Na2B2Se7 (space group C2/c)
functional: DFT (r2SCAN)
NN B–Se separation: 2.04 Å
NN Na–Se separation: 3.04 Å

Cr₂PbTl₂O₈ (space group R-3m), p-type conduction
functional: HSE06 + spin-orbit coupling
thermopower at 900 K for a doping level of 1e+18 cm⁻³: 807 μV K⁻¹
thermopower at 900 K for a doping level of 1e+19 cm⁻³: 609 μV K⁻¹
thermopower at 900 K for a doping level of 1e+20 cm⁻³: 411 μV K⁻¹
thermopower at 900 K for a doping level of 1e+21 cm⁻³: 212 μV K⁻¹

monoclinic HfO₂, Ba substitutional on Hf paired with a N substitutional on O
functional: PBE0
remark: Ba_Hf–N_O(0) has rearranged away from the named sites; the host may rearrange around Ba_Hf–N_O(0)
metastable donor level (1+/0) above Ev: 2.37 eV
metastable acceptor level (0/1-) above Ev: 2.33 eV

orthorhombic CrB(010)/monoclinic ScNbO₄(110) junction
functional: r2SCAN+rVV10
shortest interatomic distance across the interface: 1.86 Å
potential step due to the interface dipole: -0.42 eV

TlPr23As8O48 (space group P1)
functional: DFT (r2SCAN)
remark: 4f moments left out
net magnetic moment μ: 0.0 μ_B/atom

Zn₄Au₃AgCa₂ (space group P-4m2)
functional: DFT (r2SCAN)
orbital-resolved DOS at EF for Ca 3d (eV⁻¹ per Ca atom): 0.54
orbital-resolved DOS at EF for Ag 4d (eV⁻¹ per Ag atom): 0.041
orbital-resolved DOS at EF for Au 5d (eV⁻¹ per Au atom): 0.060
orbital-resolved DOS at EF for Zn 3d (eV⁻¹ per Zn atom): 0.006

CaRuNiSi2 (space group I-4m2), (100) surface, 7.9 Å film
functional: BLYP
remark: doubtful: it includes the strain energy of another functional's geometry
surface formation energy: 1.2 J m⁻²

FeBa₂TlO₅ (space group Ima2)
functional: r2SCAN+U
ΔHf: -2.1 eV per atom

LiNiSO₄F (space group P-1)
functional: r2SCAN+U
effective mass of conduction electrons along a direction inclined 35° to the reciprocal lattice vector a*: 14 m_0
electron m* at 40° relative to the a axis: 46 m_0

Ni₂Lu₇Te₂ (space group Imm2)
functional: DFT (r2SCAN)
Te 5s electron count per atom (filled states): 1.6
centre of gravity of the occupied Te 5s states with respect to the Fermi energy: -12.52 eV
Te 5p electron count per atom (filled states): 4.4
centre of gravity of the occupied Te 5p states with respect to the Fermi energy: -4.21 eV

In₃Zn₄Ba₂Ge (space group P-4m2)
functional: DFT (r2SCAN)
ΔHf: -0.4 eV per atom

C₈H₁₂Br₄ (space group P2₁/c)
functional: r2SCAN+rVV10
theoretical band gap: 4.9 eV

Fe₂Sr₂O₅ (space group Pbam)
functional: r2SCAN+U
principal component of the electric field gradient at the strontium site: -3.14 ×10²¹ V/m²
EFG asymmetry parameter η at the Sr site: 0.35
magnitude of the Sr quadrupole coupling constant: 23.1 MHz
Sr NQR frequency ν_NQR (highest line): 3.82 MHz
principal component of the electric field gradient at the iron site: 4.55 ×10²¹ V/m²
EFG asymmetry parameter η at the Fe site: 0.68

dilithium 4,4'-biphenyldicarboxylate (C₁₄H₈Li₂O₄)
functional: hybrid DFT (HSE06)
theoretical band gap: 3.6 eV

ZrTlFr₂OF₅ (space group I4mm)
functional: DFT (r2SCAN)
atomic volume: 22 A^3/atom

Nb₂BaO₆ (space group C2/m)
functional: vdW-DF-C09
theoretical Eg^dir: 3.378 eV
observed: Nb2BaO6 (C2221): band gap 3.77 eV (powder, diffuse reflectance)

LaInTe2 (space group Amm2)
functional: r2SCAN + spin-orbit coupling
remark: The undoped crystal's own electrons and holes change the coefficient by 10 μV/K or more up to 10¹⁹ per cm³ at 600 K and up to 10²⁰ at 900 K, and the second set's often at heavier doping and lower temperature too. Those values, of which some even have their sign reversed, hang on the gap, and on giving electrons and holes the same relaxation time. r2SCAN usually makes a gap too narrow. HSE06 gives these bands a gap of 0.41 eV
intrinsic S at T = 300 K (DOS scattering model): -191 μV K⁻¹
intrinsic S at T = 600 K (DOS scattering model): -53 μV K⁻¹
intrinsic S at T = 900 K (DOS scattering model): 9 μV K⁻¹

CuTlBr₂F (space group P4/mmm)
functional: hybrid DFT (HSE06)
magnitude of the largest Cu magnetic moment within atomic spheres: 0.75 μ_B

NbCa₃N₃ (space group Cmcm)
functional: hybrid DFT (HSE06)
theoretical band gap: 1.2 eV

NbAlSrBaO₆ (space group F-43m)
functional: HSE06+BSE
lowest direct exciton binding energy: 0.771 eV
n(589 nm) with excitonic effects: 2.236

ZnBaP₂O₇ (space group P-1), Ba-site vacancy, in the growth that favours it most
functional: r2SCAN with HSE06 band edges
remark: further charges may be stable
ΔHf (EF = E_VBM + Eg/2): 0.29 eV

C₁₀H₁₆N₁₀S₂Zn (space group C2/c)
functional: r2SCAN+rVV10 shifted to the HSE06 gap
direct absorption onset at α = 1 μm⁻¹: 5.71 eV
theoretical absorption edge offset above Eg: 0.05 eV
direct absorption onset at α = 10 μm⁻¹: 5.82 eV
direct absorption coefficient at 589 nm: 0.00 per μm
theoretical maximum power conversion efficiency of a 0.5 μm thick solar cell from direct absorption: 0.0 %

Ir₂HfBa₃O₉ (space group P6₃/mmc)
functional: DFT (r2SCAN)
EFG asymmetry parameter η at the Hf site: 0.00

Zn₂Sr₃P₄ (space group C2/m), at 300 K
functional: DFT (r2SCAN)
median phonon MFP for thermal transport: 31 nm
median group velocity of heat-carrying phonons: 2.6 km/s
median τ of heat-carrying phonons: 10 ps

PtSrO₃ (space group Cmcm)
functional: r2SCAN + spin-orbit coupling
r²SCAN bandgap including SOC: 1.44 eV

ZrSr₄N₄ (space group P-1)
functional: the study of doping limits (r2SCAN, against HSE06's band edges)
lowest Fermi level attainable by p-type doping, referenced to the VBM: 0.72 eV

gamma-Zn₃P₂O₈
functional: DFT (r2SCAN)
net magnetic moment μ: 0.0 μ_B/atom

MnNi5Se (space group P4/mmm)
functional: DFT (r2SCAN)
net magnetic moment μ: 0.0 μ_B/atom

AlCd₂AgTe₄ (space group I-42m), Li substitutional on Cd
functional: r2SCAN+rVV10 with HSE06 band edges
acceptor level (0/1-) above Ev: 0.06 eV
acceptor level (0/1-) below Ec: 1.77 eV

N₃H₁₂Pb₃BiTe₄F₄ (space group P3m1)
functional: HSE06 with spin-orbit coupling
uniaxial spin fraction at the CB edge (HSE06): 50 %
HSE06 spin splitting at the conduction band minimum: 205 meV
HSE06+SOC band gap: 0.15 eV
fraction of the valence-band-edge spin texture along a single axis (HSE06): 50 %
HSE06 spin-splitting energy ΔE at the VBM: 23 meV
linear spin-splitting coefficient at the valence band maximum (HSE06): 0.60 eV Å

WTaRbO₆ (space group Imma)
functional: DFT (r2SCAN)
ΔHf: -2.7 eV per atom

Al₂Co₈WTi (space group P3m1), neutral Co-site vacancy (site 1 of 4), 36-atom cell
functional: DFT (PBEsol)
near-Fermi-level density of states (DOS, window half-width ≈ 0.4 eV): 1.273 states/eV per atom
spin polarisation in the vicinity of the Fermi level: -11.65 %
cell spin magnetic moment: 8.977 μ_B
maximum site-projected spin moment: 1.082 μ_B